When a strontium vacancy (VSr) in SrMoN₃ [P1] (Wyckoff 1a, (x, y, z) = (0.06, 0.54, 0.47), μi fixed by the compound's decomposition products) is calculated with r²SCAN with HSE06 band edges (remark: further charges may be stable), the defect formation energy ΔHD,q (q = -1, EF = EV) is 3.50 eV and the defect formation energy ΔHD,q (q = -2, EF = EV) is 4.54 eV.

When La₂MgCu₄Ga₃ [P-4m2] is calculated with r2SCAN, the average volume per atom is 18.9 Å³ per atom.

We ran r2SCAN on Ba₃Lu₄O₉ [R3] and found that its αV/3 at 100 K is 5.5 ppm/K, its αV/3 at 200 K is 8.0 ppm/K, its αV/3 at 300 K is 9.1 ppm/K, its αV/3 at 400 K is 9.7 ppm/K, its αV/3 at 500 K is 10.0 ppm/K and its αV/3 at 700 K is 10.2 ppm/K.

When GaCl₂F [Pnna] is calculated with r²SCAN+rVV10, the Bader partial charge averaged over Ga sites is 1.84 e, the Bader partial charge averaged over Cl sites is -0.54 e and the Bader partial charge averaged over F sites is -0.76 e.

When cadmium substituting for zinc (CdZn) (site 6 of 6) in zinc oxide [P3m1] (1 of 18 replaced) is calculated with AM05 (remark: doubtful: it includes the strain energy of another functional's geometry), the substitutional energy is 1.12 eV.

We ran r2SCAN on Ca₂Pd₅P₂ [P4/mmm] and found that its elastic stiffness constant C11 is 171 GPa, its elastic stiffness constant C12 is 82.1 GPa, its elastic stiffness constant C13 is 96.8 GPa, its elastic stiffness constant C33 is 178 GPa, its elastic stiffness constant C44 is 62.7 GPa and its elastic stiffness constant C66 is 47.4 GPa.

When LaBi(100) [Fm-3m] on top of Li₂Te(110) [Fm-3m] is calculated with r²SCAN+rVV10, the shortest interatomic distance across the interface is 2.85 Å and the interfacial dipole shift is 0.306 eV.

When Ag₂AuGaF₆ [C2/m] is calculated with PBEsol (remark: doubtful), the hole eff. mass (directional harmonic avg.) is 2.182 mₑ.

We ran MACE-MPA-0 (machine-learned potential) on Ag₂HgPbS₂Te₂ [C2] (+2% [010] uniaxial strain, lateral dimensions fixed) and found that its strain energy per atom is 1.727 meV atom⁻¹ and its σ (uniaxial, tension positive) is 0.889 GPa.

When BaGd₂Cl₈ [C2/m] is calculated with r²SCAN+rVV10, the barycentre of the filled part of the Cl 3p band referenced to the valence band edge Ev is -1.78 eV.

When ordered AlTe₀.₅S₀.₅ [R3m] is calculated with PET-OMat-S (machine-learned potential) (remark: doubtful: it relaxed to a cell whose proportions differ from the given one's by over 8%), the lowest ω_opt(Γ) (< 0 if imaginary) is 71.53 cm-1.

We ran r2SCAN on MoCoIr₂ [Cmcm] and found that its ρ is 16.43 g/cm3, its formation energy ΔEcp relative to the most competing phases is 33 meV atom⁻¹, its atomisation energy per atom is 6.39 eV atom⁻¹ and its DOS(EF) is 0.52 per eV per atom.

We ran r²SCAN + spin-orbit coupling on CB electrons in NbCoSi [Pnma] (remark: The undoped crystal's own electrons and holes change the coefficient by 10 μV/K or more up to 10²¹ per cm³ at 300 K, up to 10²¹ at 600 K and up to 10²¹ at 900 K, and the second set's often at heavier doping and lower temperature too. Those values, of which some even have their sign reversed, hang on the overlap, and on giving electrons and holes the same relaxation time) and found that its Seebeck coefficient S at T = 900 K and doping concentration 1e+18 cm⁻³ is -2 uV/K, its Seebeck coefficient S at T = 900 K and doping concentration 1e+19 cm⁻³ is -2 uV/K, its Seebeck coefficient S at T = 900 K and doping concentration 1e+20 cm⁻³ is -3 uV/K and its Seebeck coefficient S at T = 900 K and doping concentration 1e+21 cm⁻³ is -13 uV/K.

When La₃TiSb₅ [P6₃/mcm] is calculated with r²SCAN+rVV10, the elastic stiffness constant C11 is 115 GPa, the elastic stiffness constant C12 is 46.4 GPa, the elastic stiffness constant C13 is 35.1 GPa, the elastic stiffness constant C33 is 124 GPa and the elastic stiffness constant C44 is 36.6 GPa.

We ran r²SCAN0 on Sr₃Sc₄O₉ [R3] and found that its high-frequency dielectric constant is 3.59, its lowest optical phonon frequency at Γ is 45 cm-1 and its maximum phonon frequency ω_max at Γ (with NAC) is 759 cm-1.

When Sc₅Zr₃ [Cmmm] is calculated with r2SCAN, the reflectance at a wavelength of 450 nm is 51 %, the reflectance at a wavelength of 550 nm is 52 %, the reflectance at a wavelength of 633 nm is 55 % and the reflectance at a wavelength of 650 nm is 56 %.

When magnesium hexafluoroarsenate [P-1] is calculated with r²SCAN+rVV10, the convex hull distance ΔE_hull is 0.0 meV atom⁻¹, the atomisation energy per atom is 3.87 eV atom⁻¹ and the ρ is 3.80 g/cm3.

When carbon substituting for nitrogen (CN) in ordered Ga₀.₂₅Al₀.₇₅N [Pmn2₁] (position 2a, x/a = 0, y/b = 0.17, z/c = 0.39) is calculated with r²SCAN with HSE06 band edges, the (0/1-) CTL above the VBM is 1.68 eV and the (0/1-) CTL below the CBM is 3.29 eV.

When oxygen substituting for antimony (OSb) in orthorhombic zinc monoantimonide [Pbca] (at the defect's most favorable μ limit) is calculated with r²SCAN with HSE06 band edges, the formation energy with the Fermi level at midgap is 1.49 eV.

When La₂Rh₃ZnGa₄ [P-4m2] is calculated with r2SCAN, the bare conduction-electron plasma energy Ep is 4.12 eV, the lowest unscreened intraband plasma energy over electric-field directions is 2.70 eV, the position of the lowest plasmon resonance is 13.23 eV, the −ε1/ε2 at 633 nm is 0.25, the percentage of solar radiation absorbed by an opaque slab is 36 % and the light transmittance τv of a 10 nm layer is 26 %.

When MnCu₅ [Cmmm] is calculated with r2SCAN, the reflectance at a wavelength of 450 nm is 53 %, the reflectance at a wavelength of 550 nm is 52 %, the reflectance at a wavelength of 633 nm is 57 % and the reflectance at a wavelength of 650 nm is 60 %.

We ran G₀W₀@r²SCAN on columbite magnesium niobate and found that its theoretical Eg (G0W0) is 5.58 eV. Experiment gives it an optical gap of 4.2 eV (single crystal, 15 K, optical absorption edge).

We ran r²SCAN+rVV10 with HSE06 band edges on ScNbO₄(010) [P2/c]/Ge₄As₂Te₇(0001) [R-3m] and found that its VBO (ScNbO₄ − Ge₄As₂Te₇) is -3.57 eV and its CBO (ScNbO₄ − Ge₄As₂Te₇) is 1.40 eV.

When V3WSe8 [Cm] is calculated with r²SCAN+rVV10, the bulk modulus divided by modulus of rigidity is 1.60, the P-wave velocity VP is 3.55 km s⁻¹, the transverse acoustic velocity is 2.07 km s⁻¹, the Debye velocity is 2.29 km s⁻¹, the characteristic Debye temperature Θ is 250 K and the minimum lattice contribution to the thermal conductivity is 0.57 W/m-K.